When Tl(IO3)3 in R-3 is calculated with r2SCAN+rVV10, the ρ is 6.13 g/cm³, the formation energy ΔEcp relative to the most competing phases is -28 meV/atom and the cohesive energy Ec is 2.93 eV per atom.

We ran r2SCAN+rVV10 on SrMnP in P4/nmm, tetragonal and found that its ρ is 3.95 g/cm³, its cohesive energy Ec is 3.88 eV per atom and its N(EF) is 0.30 per eV per atom.

We ran PBEsol on YRu2Si2 in I4/mmm, tetragonal and found that its ρ is 7.091 g/cm³, its mean distance to the closest neighbouring atom is 2.514 Å, its lattice parameter a is 4.137 Å, its c lattice constant is 9.502 Å and its mean distance d_avg of the 18 nearest atoms from the Y site is 3.203 Å. As measured, it has a = 4.158, c = 9.546 Å (ThCr2Si2-type body-centered tetragonal, quoted experimental structure).

When Li2NiAl3 in P3m1, trigonal is calculated with PBE, the ρ is 3.06 g/cm³, the formation energy ΔEcp relative to the most competing phases is 115 meV/atom, the cohesive energy Ec is 3.31 eV per atom and the N(EF) is 0.23 per eV per atom.

We ran PBE on USbS in P4/nmm, tetragonal and found that its ρ is 9.29 g/cm³, its formation energy ΔEcp relative to the most competing phases is 19 meV/atom, its cohesive energy Ec is 4.92 eV per atom and its N(EF) is 1.51 per eV per atom.

We ran r2SCAN on Ta2NbNi9 in I4/mmm, tetragonal and found that its ρ is 11.32 g/cm³, its formation energy ΔEcp relative to the most competing phases is 3 meV/atom, its cohesive energy Ec is 5.67 eV per atom and its N(EF) is 0.37 per eV per atom.

When LaRu2Al2B in P4/mmm, tetragonal is calculated with PBE, the ρ is 6.64 g/cm³, the formation energy ΔEcp relative to the most competing phases is -43 meV/atom, the cohesive energy Ec is 5.77 eV per atom and the N(EF) is 0.34 per eV per atom.

When GaI in Cmcm, orthorhombic is calculated with r2SCAN, the ρ is 4.87 g/cm³, the formation energy ΔEcp relative to the most competing phases is 102 meV/atom and the cohesive energy Ec is 2.35 eV per atom.

We ran r2SCAN+U on MoP2O7 in P2_1, monoclinic and found that its ρ is 3.25 g/cm³ and its formation energy ΔEcp relative to the most competing phases is -13 meV/atom.

We ran r2SCAN on GdSb2O4I in P4/mmm and found that its ρ is 6.96 g/cm³, its formation energy ΔEcp relative to the most competing phases is 26 meV/atom and its cohesive energy Ec is 4.73 eV per atom.

When CaScIrO6 in P21 is calculated with r2SCAN+rVV10, the ρ is 5.43 g/cm³, the formation energy ΔEcp relative to the most competing phases is 108 meV/atom, the cohesive energy Ec is 5.57 eV per atom and the N(EF) is 0.40 per eV per atom.

We ran rev-vdW-DF2 on ordered GeI0.5Cl3.5 in Cm, monoclinic and found that its ρ is 2.73 g/cm³ and its formation energy ΔEcp relative to the most competing phases is 12 meV/atom.

We ran r2SCAN+U on La4Mn2PdPtO12 in P-1 and found that its ρ is 7.53 g/cm³ and its formation energy ΔEcp relative to the most competing phases is 52 meV/atom.

When NaSr2Ni3N3 in Pmmm, orthorhombic is calculated with r2SCAN+rVV10, the ρ is 4.77 g/cm³, the formation energy ΔEcp relative to the most competing phases is 34 meV/atom, the cohesive energy Ec is 4.26 eV per atom and the N(EF) is 0.37 per eV per atom.

We ran PBE on AuGa2Bi in P-3m1 and found that its ρ is 9.48 g/cm³, its formation energy ΔEcp relative to the most competing phases is 82 meV/atom, its cohesive energy Ec is 2.80 eV per atom and its N(EF) is 0.46 per eV per atom.

When SrCa2C3S in P2_1/m, monoclinic (spin-restricted) is calculated with r2SCAN, the ρ is 3.04 g/cm³.

We ran r2SCAN+rVV10 on LaCuO2Br in Cmcm, orthorhombic and found that its ρ is 5.54 g/cm³, its formation energy ΔEcp relative to the most competing phases is 74 meV/atom and its cohesive energy Ec is 5.35 eV per atom.

When CsRb2LaF6 in R3, rhombohedral is calculated with r2SCAN, the ρ is 3.94 g/cm³ and the cohesive energy Ec is 4.65 eV per atom.

When Sr2Fe2O5 in P4/mmm, tetragonal is calculated with r2SCAN+U, the ρ is 5.20 g/cm³.

When Li2HgPb in Fm-3m, cubic is calculated with r2SCAN+rVV10, the ρ is 9.13 g/cm³, the formation energy ΔEcp relative to the most competing phases is 18 meV/atom, the cohesive energy Ec is 2.10 eV per atom and the N(EF) is 0.31 per eV per atom.

We ran PBE on Zr2TiPb in Fm-3m and found that its ρ is 8.28 g/cm³, its cohesive energy Ec is 5.14 eV per atom and its N(EF) is 0.50 per eV per atom.

When CaYSi2 in Pmmn, orthorhombic is calculated with r2SCAN, the ρ is 3.40 g/cm³, the formation energy ΔEcp relative to the most competing phases is 5 meV/atom, the cohesive energy Ec is 4.63 eV per atom and the N(EF) is 0.38 per eV per atom.

When PbSO4 in P-3m1 is calculated with PBE, the ρ is 5.13 g/cm³ and the cohesive energy Ec is 4.42 eV per atom. In the lab, PbSO4 (Pnma) shows a density of 6.2 g/cm³ (298 K) and a cohesive energy of 2390.4 kJ/mol, or 4.1291 eV per atom (298.15 K, atomisation enthalpy at 298 K).

We ran r2SCAN+rVV10 on PdRuAs2Se2 in P2_1/c, monoclinic and found that its ρ is 7.98 g/cm³, its cohesive energy Ec is 4.19 eV per atom and its N(EF) is 0.094 per eV per atom.

We ran PBE on Ti2FeCu in Fm-3m, cubic and found that its ρ is 6.52 g/cm³, its formation energy ΔEcp relative to the most competing phases is 88 meV/atom, its cohesive energy Ec is 4.95 eV per atom and its N(EF) is 0.78 per eV per atom.

We ran r2SCAN on MnP-type FeAs in Pnma and found that its ρ is 7.75 g/cm³, its formation energy ΔEcp relative to the most competing phases is -5 meV/atom, its cohesive energy Ec is 3.87 eV per atom and its N(EF) is 0.07 per eV per atom. In experiments on it, the density is 7.83 g/cm³ (298 K).

When SrRh2B2 in Fddd, orthorhombic is calculated with r2SCAN, the ρ is 6.94 g/cm³, the formation energy ΔEcp relative to the most competing phases is -38 meV/atom, the cohesive energy Ec is 5.66 eV per atom and the N(EF) is 0.18 per eV per atom.

We ran r2SCAN+rVV10 on CaGa2I4 in Cmmm and found that its ρ is 4.29 g/cm³, its formation energy ΔEcp relative to the most competing phases is 76 meV/atom and its cohesive energy Ec is 2.95 eV per atom.

When LiSc2Os in Fm-3m, cubic is calculated with r2SCAN, the ρ is 6.91 g/cm³, the formation energy ΔEcp relative to the most competing phases is 4 meV/atom, the cohesive energy Ec is 4.76 eV per atom and the N(EF) is 0.72 per eV per atom.

We ran PBEsol on Ba2Ni2O5 in I4_1/amd, tetragonal and found that its ρ is 5.84 g/cm³.

When YNb4TcOs4 in P4/mmm, tetragonal is calculated with PBEsol, the ρ is 13.24 g/cm³ and the N(EF) is 0.79 per eV per atom.

We ran r2SCAN on Cs2CdS2 in Ibam, orthorhombic and found that its ρ is 4.16 g/cm³, its formation energy ΔEcp relative to the most competing phases is -42 meV/atom and its cohesive energy Ec is 2.87 eV per atom.